CoRh2O4 (space group Fd-3m) was studied in GW (G₀W₀@r2SCAN), where its calculated minimum direct band gap equals 1.87 eV, its bandgap calculated with spin–orbit coupling (SOC) equals 1.83 eV, its quasiparticle residue at the top of the valence band equals 0.68 and its QP renormalization factor Z_CBM equals 0.72. Within r²SCAN, SrSi4O9 (space group C2/m) is found to have a decomposition energy (negative if stable) of 35 meV atom⁻¹. Al4As3Sb (space group Pmm2) (+0.5% (001) biaxial strain) was studied in DD-r2SCANH, where its calculated lowest direct bandgap equals 1.655 eV. Within PET-OMat-S+D3(BJ) (machine-learned potential), zinc diphosphide (ZnP2) (space group Pna21) is found to have a min. optical phonon freq. at Γ (imag. as negative) of 77.61 cm⁻¹, an orientation-averaged phonon thermal conductivity at 300 K of 18.57 W/(m K) and an average lattice thermal conductivity of the isotopically pure crystal at 300 K of 19.25 W/(m K). Experiment gives ZnP2 (P41212) a thermal conductivity of 14 W/(m K) (single crystal, 300 K). Ba4IrGa3 (space group Pmm2) was studied in r²SCAN, where its average Ba Bader charge equals 1.09 e, its average Ir Bader charge equals -1.74 e and its average Ga Bader charge equals -0.87 e. Within r²SCAN, Na8As2S (space group C2/m) is found to have a zz component of the As electric-field-gradient tensor in its principal axis system of -3.90 ×10²¹ V/m², a (V_xx − V_yy)/V_zz at the As site of 0.69, a magnitude of C_Q(As) of 29.3 MHz, a maximum arsenic nuclear quadrupole resonance (NQR) frequency of 15.8 MHz, a zz component of the S electric-field-gradient tensor in its principal axis system of 1.05 ×10²¹ V/m² and a (V_xx − V_yy)/V_zz at the S site of 0.93. the (105) InSn3Sb surface (space group Imma) was studied in r2SCAN+rVV10, where its work function Φ equals 4.49 eV. half-Heusler GdPdBi was studied in HSE, where its calculated minimum direct band gap equals 0.40 eV. As measured, it has a band gap of 0.08 eV (polycrystal, Arrhenius slope of high-temperature resistivity). A neutral O vacancy (VO) in KHo(CO3)2 (space group C2/c) (8f position, fractional coordinates 0.23, 0.02, 0.62, oxygen-rich environment) was studied in r²SCAN, where its energy of formation with atoms fixed at their unrelaxed positions equals 5.02 eV and its change in the non-4f part of the net moment equals 0.0 Bohr magnetons. Tl3Mn2PaTe6 (space group C2/m) was studied in r2SCAN+rVV10, where its zz component of the Mn electric-field-gradient tensor in its principal axis system equals 0.176 ×10²¹ V/m², its (V_xx − V_yy)/V_zz at the Mn site equals 0.20, its magnitude of C_Q(Mn) equals 1.40 MHz and its maximum manganese nuclear quadrupole resonance (NQR) frequency equals 0.418 MHz. Within r²SCAN, NaCl-type terbium nitride (remark: 4f levels left out) is found to have an E_hull of 0.0 meV atom⁻¹ and a D_calc of 9.61 g/cm^3. In the lab, it shows a density of 9.567 g/cm³ (NaCl type). Within PBE0, N on O's site next to a vacancy of O in rutile GeO2 (space group P42/mnm) is found to have a complex binding energy (N_O[0] + V_O[2+] ⇌ (N_O–V_O)[2+], positive means attraction) of 0.43 eV, a complex binding energy (N_O[-] + V_O[2+] ⇌ (N_O–V_O)[+], positive means attraction) of 1.42 eV and a complex binding energy (N_O[-] + V_O[0] ⇌ (N_O–V_O)[-], positive means attraction) of 0.39 eV. Y2ScCrS6 (space group P21/c) was studied in r²SCAN, where its zz component of the Cr electric-field-gradient tensor in its principal axis system equals 1.91 ×10²¹ V/m², its (V_xx − V_yy)/V_zz at the Cr site equals 0.54, its magnitude of C_Q(Cr) equals 6.91 MHz and its maximum chromium nuclear quadrupole resonance (NQR) frequency equals 3.62 MHz. Within r²SCAN, V2Ir3Pt3 (space group Pm) is found to have an incompressibility of 302 GPa. two-layer pseudowollastonite (calcium metasilicate) was studied in r2SCANh, where its ΔE_f equals -3.28 eV per atom. When it is measured, the formation enthalpy is -3.273 eV/atom (α (pseudowollastonite), 298 K). Within r2SCAN+rVV10, Ba2SnS4 (space group P21/m) is found to have an E_hull of 8 meV atom⁻¹, a cohesive energy (E_coh) of 4.59 eV per atom, a D_calc of 4.22 g/cm^3 and an E_form (SOC) of -1.698 eV per atom. As measured, Ba2SnS4 (α, modified β-K2SO4 type, P21/c) has a density of 4.09 g/cm³. Within r²SCAN, Ni8RhIr2 (space group C2/m) is found to have a volume magnetization μ_0M of 0.78 T and a P(E_F) of -60 %. Within r²SCAN, Na3LiTc2O6 (space group C2/m) is found to have a per-atom electron population of the occupied Tc(4d) states of 4.8, an occupied Tc 4d band centre relative to the VBM of -3.28 eV, a per-atom electron population of the occupied O(2p) states of 5.1 and an occupied O 2p band centre relative to the VBM of -3.62 eV. I-42m Cu2CdGeSe4(001) on C2/m BiS2(10-1) was studied in r2SCAN+rVV10 with HSE06 band edges, where its valence band offset of Cu2CdGeSe4 with respect to BiS2 equals 0.716 eV and its conduction band offset of Cu2CdGeSe4 with respect to BiS2 equals 0.118 eV. Ga in place of Si at the interface of SiO2 on Si(110), abrupt model (1.59×10¹⁴ per cm²) was studied in HSE (remark: energies inside the insulator are largely the cost of charging the slab; an idealized interface; this method failed its lab check), where its ΔE vs. main interface site (Si site, Si interior) equals 0.07 eV, its solute energy relative to the main interface site (Si site, third atomic layer on the Si side) equals 0.00 eV and its site energy when replacing a host atom in the second silicon atomic layer, with the main interface site taken as zero equals 0.02 eV. wurtzite cadmium selenide (space group P63mc) (under uniaxial strain of -1.2% in the [1-100] direction) was studied in r²SCAN, where its electron band mass equals 0.10 m₀. In experiments on unstrained CdSe (P63mc), the electron mass is 0.13 m_e (mean value). Within r²SCAN, Sc2PtB3C3Bi (space group R3) is found to have a ΔE_f of -0.48 eV per atom. Within r2SCAN+rVV10, Zn incorporated on the Tl sublattice (ZnTl) (4-fold site) in Tl4ZrS4 (space group C2/m) (on 1 of 12 sublattice sites) is found to have a substitutional energy of 1.05 eV. Zr6BSb2 (space group P-62m) was studied in r²SCAN, where its product of resistivity and electron mean free path along the least favourable axis equals 128 ×10⁻¹⁶ Ω m².